First-principles data

DFT-r2SCAN predicts that CaMg$_{11}$Pd intermetallic (#12) has a DOS at E$_{F}$ of 0.54 per eV per atom.

DFT-r2SCAN predicts that magnesium zinc beryllium oxide (MgZn$_{2}$BeO$_{4}$) (#121) has an ab-plane hole mass of 2.1 m_e and a m$_{h}$* (∥ c) of 2.2 m_e.

OFR2 predicts that Heusler Ni$_{2}$NbGa (#225) has an E$_{f}$ of -0.36 eV per atom.

r2SCAN+rVV10 predicts that GaSiAsS (#156) (at 300 K) has a median mean free path of heat-carrying phonons of 130 nm, a median v$_{g}$ of heat-carrying phonons of 2.6 km s⁻¹ and a τ$_{median}$ of heat-conducting phonons of 40 ps.

r2SCAN+U gives yttrium vanadium oxide (Y$_{3}$VO$_{6}$) (#148) (at 600 K) a κ$_{lat}$ of 2.6 W/(m·K), an isotope-pure lattice thermal conductivity (LTC) of 2.6 W/(m·K), a lattice thermal conductivity at a crystallite size of 100 nm of 2.3 W/(m·K), a lattice component of thermal diffusivity of 0.91 mm²/s, a volumetric heat capacity at constant volume of 2.87 MJ/(m³ K) and an anharmonic phonon linewidth as a percentage of phonon frequency (weighted by heat capacity) of 6.1.

r2SCAN with HSE06 band edges gives a N monovacancy in Hf$_{2}$ON$_{2}$ (#1) (site 1a at 0.74 0.49 0.95, in the growth that favours it most) an E$_{form}$ at the VBM (q = +3) of -3.48 eV, an E$_{form}$ at the VBM (q = +2) of -2.00 eV and an E$_{form}$ at the VBM (q = 0) of 2.89 eV.

r2SCAN+U and HSE06 predicts that MnGe2F6 (P21/c) has an ω$_{LO}$,max of 578 cm-1.

DD-RSH-CAM predicts that interstitial Hf in Hf3ZrO8 (P1) (remark: further charges may be stable) has a transition level ε(3+/4+) measured from the VBM of 4.72 eV, a transition level ε(3+/4+) measured down from the CBM of 2.06 eV, a transition level ε(0/3+) measured from the VBM of 5.08 eV and a transition level ε(0/3+) measured down from the CBM of 1.70 eV.

r2SCAN with HSE06 band edges predicts that Cl on O's site in Sr3Sc2O6 (I4/mmm) (site 4e at 0 0 0.3) (remark: further charges may be stable) has a zero-phonon line energy E$_{ZPL}$ for capture of a hole by the defect with charge 0 of 3.14 eV, a Franck-Condon shift d$_{FC}$ for capture of a hole by a center of charge 0 of 0.96 eV, an average phonon energy for hole capture in charge state 0 of 59 meV, a S (Huang–Rhys, lower bound) for h⁺ capture at q = 0 of 16.2, a classical activation barrier to radiationless hole capture at a centre of charge 0 of 1.25 eV and an emission maximum assuming radiative hole capture by a center of charge 0 of 2.18 eV.

r2SCAN+rVV10 predicts that cesium potassium gold arsenide (Cs$_{3}$KAu$_{2}$As$_{2}$) (#6) has a hole mass m$_{h}$ at 9 degrees from [10−1] of 1.2 m_e, a hole effective mass along the b axis of 2.0 m_e and a hole mass m$_{h}$ at 5 degrees from [101] of 3.5 m_e.

DFT-r2SCAN predicts that A15 Cr$_{3}$Ga has an E$_{f}$ of -0.01 eV per atom. Measurements on Cr3Ga (Pm-3n) find a formation enthalpy of -47.1 kJ/mol (by high-temperature direct synthesis calorimetry).

r2SCAN+rVV10 predicts that C$_{7}$H$_{12}$O$_{4}$ (#2) has an electron density-of-states effective mass of 11 m_e, an effective conduction band density of states (300 K) of 8.6e+20 per cm³, an energy separation to the next conduction band of 0.18 eV, a hole mass of 23 m_e, a hole density-of-states effective mass of 17 m_e and a 300 K effective density of valence-band states N$_{V}$ of 1.7e+21 per cm³.

r2SCAN and r2SCAN+rVV10 predicts that potassium trisulfide (K$_{2}$S$_{3}$) (#36) has a max. EO coefficient r$_{ij}$ of 14.8 pm/V, a maximum n³r of 124 pm/V and a maximum n³r/ε with ε along the applied field of 17.7 pm/V.

r2SCAN+rVV10 gives Ag2Se (P4/nmm) a volume of 23.2 A^3/atom. As measured, Ag2Se (P212121) has a volume of 19.86 Å³/atom (290 K, diffraction).

DFT-r2SCAN gives the (11-20) face of tantalum gallium carbide (Ta$_{5}$Ga$_{3}$C) (#193) a surface energy per unit area of 2.46 J/m2.

SOGGA predicts that yttrium iron gallium carbide (YFe$_{2}$Ga$_{2}$C) (#123) (+3% biaxial strain in the (001) plane, other dimensions held) has a minimum optical phonon frequency ω$_{min}$ at the Γ point (imaginary modes negative) of 124.2 cm-1.

r2SCAN+rVV10 gives C$_{12}$H$_{14}$O$_{4}$S (#4) an electron density-of-states effective mass of 2.5 m_e, an effective conduction band density of states (300 K) of 1e+20 per cm³, an energy separation to the next conduction band of 0.22 eV, a hole mass of 25 m_e, a hole density-of-states effective mass of 16 m_e and a 300 K effective density of valence-band states N$_{V}$ of 1.6e+21 per cm³.

DFT-r2SCAN gives Hf$_{2}$MoIr intermetallic (#123) an abs. cross section per particle volume (small sphere in water, 400–700 nm) of 14 μm²/μm³ and an abs. cross section per particle volume (small sphere in water, 700–1350 nm) of 4.3 μm²/μm³.

DFT-r2SCAN predicts that Y6Pt13Al4 (Im-3m) has a partial DOS of Y 4d states at E$_{F}$ per eV and Y atom of 0.40, a partial DOS of Pt 5d states at E$_{F}$ per eV and Pt atom of 0.093 and a partial DOS of Al 3p states at E$_{F}$ per eV and Al atom of 0.25.

DFT-r2SCAN gives aluminum molybdenum oxide (AlMo$_{3}$O$_{6}$) (#155) a mass density of 6.43 g cm⁻³, a ΔE vs. competing phases of 120 meV atom⁻¹ and a cohesive energy per atom of 5.88 eV per atom.

DFT-r2SCAN gives LiPN2 (I-42d) (at 300 K) a κ$_{lat}$ of 44 W/(m·K), an isotope-pure lattice thermal conductivity (LTC) of 46 W/(m·K), a lattice thermal conductivity at a crystallite size of 100 nm of 23 W/(m·K), a lattice component of thermal diffusivity of 17 mm²/s, a volumetric heat capacity at constant volume of 2.55 MJ/(m³ K) and an anharmonic phonon linewidth as a percentage of phonon frequency (weighted by heat capacity) of 0.51.

DFT-r2SCAN predicts that Ca3CuIn3Ge2 (P-62m) has a ħω_p of 3.24 eV, a v$_{F}$,rms of 6.87 ×10⁵ m/s, a product of resistivity and mean free path of 33.6 ×10⁻¹⁶ Ω m², an ω$_{p}$,min of 3.07 eV, a maximum Drude plasma frequency of 3.55 eV and a ρλ product along the best axis of 25.8 ×10⁻¹⁶ Ω m².

r2SCAN+D4 predicts that RbO$_{2}$Cl (#63) (+0.5% biaxial strain in the (001) plane) has a minimum optical phonon frequency ω$_{min}$ at the Γ point (imaginary modes negative) of 26.41 cm-1, a one-third of the trace of the high-frequency dielectric tensor of 2.474 and a zero-frequency electronic refractive index (directional average) of 1.573.

r2SCAN+U gives cobalt oxide (Co$_{7}$O$_{8}$) (#1) (remark: the magnetic order is undecided) a maximum local magnetic moment of 2.72 μ_B, a magnetization of 0.03 T, a magnitude of the spin polarization at the Fermi level of 4 % and a ferromagnetic stabilization energy relative to the lowest competing magnetic order of -90 meV per magnetic atom.